Calculated properties

r²SCAN with the coupling to phonons predicts that cubic Nb3Sn has a Sommerfeld coefficient γ in r2SCAN of 82.76 mJ/(mol K²). Experiment gives Nb3Sn (Pm-3n) a Sommerfeld coefficient of 54.8 mJ/(mol K²) (below 22 K, by relaxation calorimetry, on a polycrystal).